Formula & Symmetry & Case & measured & Functional & Remark & Result \\
\hline
triclinic AgNiBr$_6$ & #2 & - & - & HSE & - & size of the largest magnetic moment inside any nickel atomic sphere 1.61 μB; size of the largest magnetic moment inside any silver atomic sphere 0.21 μB \\
monoclinic SrIn$_2$Ge & #11 & - & - & r²SCAN & - & V/N 28.2 Å^3/atom \\
trigonal BaCa$_2$MgSi$_2$O$_8$ & #147 & point defect $\mathrm{Dy_{Ca}}$, growth conditions giving the lowest defect formation energy & - & r²SCAN with HSE06 band edges & - & ΔE$_f$(q = +1) with the Fermi energy at the VBM -3.91 eV; ΔE$_f$(q = -1) with the Fermi energy at the VBM 8.92 eV \\
KSnAs & P63mc & at 600 K & - & r²SCAN+rVV10 & - & heat-carrier mean free path (median) 12 nm; median group velocity v$_g$ of the heat carriers 1.8 km s⁻¹; median relaxation time of heat-carrying phonons 7.0 ps \\
rhombohedral Pb$_3$Sn$_2$S$_3$Se$_2$ & #160 & under 1 GPa pressure & - & SevenNet-0 (machine-learned potential) & - & lowest zone-centre optic mode frequency (negative when imaginary) -30.37 cm-1 \\
monoclinic Na$_2$Ti(BO$_3$)$_2$ & #12 & - & - & r²SCAN & - & ΔH$_f$ -2.68 eV/atom \\
orthorhombic Sr$_2$SiO$_4$ & #70 & - & - & HSE & - & lowest zone-centre optic mode frequency (negative when imaginary) 70.66 cm-1 \\
tetragonal Ba$_8$Sr$_8$ZrTi$_{15}$O$_{48}$ & #107 & (1 0 0) surface & - & r²SCAN & perhaps lowered by a distortion & surface energy σ 1.92 J/m² \\
Pnma Ni3B(010) on Fm-3m LaSe(100) & - & - & - & r²SCAN+rVV10 & - & ideal work of separation 2.96 J/m²; shortest interfacial contact distance 2.31 Å; contact potential difference Φ(Ni$_3$B) − Φ(LaSe) 1.99 eV \\
Au6Al & R-3 & at 15 GPa & - & EAM (force field) & - & V/N 15.7 Å^3/atom \\
monoclinic Na$_3$NbF$_7$ & #8 & - & - & r²SCAN shifted to the HSE06 gap & - & static index of refraction (electronic only) 1.44; electronic dielectric constant 2.08; refractive index at a wavelength of 589 nm 1.46; birefringence in the long-wavelength limit 0.015; birefringence at 589 nm 0.026; direct absorption edge (α = 1 μm⁻¹) 2.30 eV \\
tetragonal TaFe$_9$Al$_2$ & #123 & - & - & r²SCAN & - & ΔH$_f$ -0.08 eV/atom \\
Cu2MnGeTe4 & I-42m & - & - & r²SCAN+rVV10 & - & mean phonon frequency 130 cm-1; Debye characteristic temperature from the first moment of the phonon spectrum 250 K; maximum phonon gap 10 cm-1; zero-point energy 24.2 meV per atom; specific heat at constant volume at 298 K 0.251 J g⁻¹ K⁻¹ \\
orthorhombic Sr$_3$FeN$_3$ & #63 & - & - & r²SCAN & - & E(VB) − E(VB−1) in the spin channel of the valence-band maximum 0.06 eV \\
cubic CdZn$_3$Te$_4$ & #215 & - & - & r²SCAN+rVV10 and r²SCAN & - & frequency of the strongest IR mode 175 cm-1; I$_{IR}$ of the strongest band 741 km/mol; total IR intensity 1078 km/mol; ω$_{LO}$,max 198 cm-1 \\
orthorhombic perovskite LaScO$_3$ & - & ion: O, by: vacancy, directions: 1 & - & a search for hops corrected in HSE06 (with a learned potential, which alone relaxed some or all structures) & - & HSE06 hybrid-functional diffusion barrier of oxygen vacancies along the easiest route 0.52 eV \\
ThSi2-type YSi$_2$ & #141 & - & YSi2 (P6/mmm): volume = 17.53 Å³/atom (diffraction) & r²SCAN & - & thermodynamic Gruneisen parameter (300 K) 2.16; rate of pressure rise with temperature at constant volume at room temperature 4.2 MPa/K; zero-point volume expansion 0.74 % of volume; 300 K volume 19.53 Å^3/atom \\
CuBTe2 & I-42d & - & - & HSE & - & calculated direct band gap 1.93 eV \\
monoclinic Y$_4$AuTeS$_2$ & #10 & - & - & r²SCAN & - & plasma frequency 2.97 eV; √⟨v_F²⟩ 4.15 ×10⁵ m/s; ρλ 24.2 ×10⁻¹⁶ Ω m²; minimum unscreened plasma frequency 2.34 eV; ω$_p$,max 3.25 eV; ρ × λ (best axis) 20.7 ×10⁻¹⁶ Ω m² \\
AsSBr & P21/c & (20-1) surface & - & r²SCAN+rVV10 & - & surface energy σ 0.19 J/m² \\
amorphous Zn38Ga37In25 oxide & - & - & - & r²SCAN+rVV10 & a learned potential made the glass; this method failed its lab check; its conductivities tend to be low & thermal conductivity (Allen-Feldman, 600 K) 0.863 W m⁻¹ K⁻¹ \\
YAuLi & Cm & - & - & HISS & - & density of electronic states g(E) within roughly 0.4 eV on either side of the Fermi level 0.557 states/eV per atom \\
triclinic Rb$_2$Bi(ClO$_4$)$_5$ & #2 & - & - & r²SCAN & - & E above hull 132 meV per atom; cohesive energy (E$_{coh}$) 2.79 eV/atom; density 3.35 g cm⁻³; DFT+SOC formation energy -0.374 eV/atom \\
monoclinic Sr$_2$InWO$_6$ & #14 & - & - & r²SCAN+U & - & elastic stiffness C11 240 GPa; elastic stiffness C12 123 GPa; elastic stiffness C13 121 GPa; elastic stiffness C22 226 GPa; elastic stiffness C23 106 GPa; elastic stiffness C33 259 GPa \\
β-Ta$_2$N & - & - & Ta2N (P63/mmc): Young's modulus = 350 GPa (as-sputtered, less dense than annealed film, on sapphire, nanoindentation) & r²SCAN+rVV10 & - & shear modulus G 165 GPa; E 421 GPa \\
trigonal IrBr$_3$ & #162 & - & - & r²SCAN+rVV10 & - & electron effective mass m* 1.40 m0 \\
LaCrPuO6 & P-31c & - & - & r²SCAN & - & electron effective mass m* 34.00 m0 \\
ZnInAsSe & R3m & -0.5% biaxial strain in the (0001) plane & - & PBEsol+D3 & - & V/N 25.1 Å^3/atom \\
monoclinic Cs$_3$RbAg$_2$PAs & #6 & - & - & r²SCAN & - & harmonic average of the effective mass of holes over crystal directions 1.417 m0; energy relative to the composition-weighted average of Cs$_4$Ag$_2$PAs and Rb$_4$Ag$_2$PAs in their Amm2 forms 3.331 meV per atom \\
α-Al (110)/orthorhombic antiperovskite Ca$_3$AsN (100) stack & - & - & - & r²SCAN+rVV10 & - & shortest interfacial contact distance 1.87 Å; interface dipole potential 2.72 eV \\
hexagonal LaTeF & #194 & - & - & PET-MAD-S 1.6 (machine-learned potential) & - & lowest zone-centre optic mode frequency (negative when imaginary) 69.80 cm-1; direction-averaged lattice contribution to the thermal conductivity at room temperature 4.536 W m⁻¹ K⁻¹; basal-plane (⊥ c) lattice thermal conductivity at room temperature 4.561 W m⁻¹ K⁻¹; c-axis component of the lattice thermal conductivity tensor at room temperature 4.484 W m⁻¹ K⁻¹; isotopically pure lattice thermal conductivity κ$_{pure}$ at room temperature, averaged over x, y and z 4.625 W m⁻¹ K⁻¹ \\
orthorhombic La$_2$TiO$_5$ & - & point defect $\mathrm{Al_{Ti}}$, growth conditions giving the lowest defect formation energy & - & r²SCAN with HSE06 band edges & - & ΔE$_f$(q = +2) with the Fermi energy at the VBM -0.71 eV; ΔE$_f$(q = -1) with the Fermi energy at the VBM 2.59 eV \\